When Tl3CeY2Se6 [C2/m] is calculated with r²SCAN+rVV10, the field gradient Vzz (Y) is 0.81 ×10²¹ V/m² and the field gradient's asymmetry (Y) is 0.29.
As measured, YbPt (Pnma) has a volume of 20.63 Å³/atom (diffraction). When YbPt [Pnma] is calculated with r2SCAN meta-GGA, the volume is 21.7 Å³/atom.
We ran r2SCAN meta-GGA on a neutral vacant Ti site (Va_Ti) in Ti₃Pt₅ [Ibam] (lattice site 4a (0 0 0.25), μ_Ti at the Ti-rich limit) and found that its unrelaxed formation energy is 3.48 eV and its change of net moment is 0.0 μB.
We ran r2SCAN meta-GGA on La₂FeCuN [P4/mmm] and found that its reflectance (450 nm) is 47 %, its reflectance (550 nm) is 47 %, its reflectance (633 nm) is 46 % and its reflectance (650 nm) is 47 %.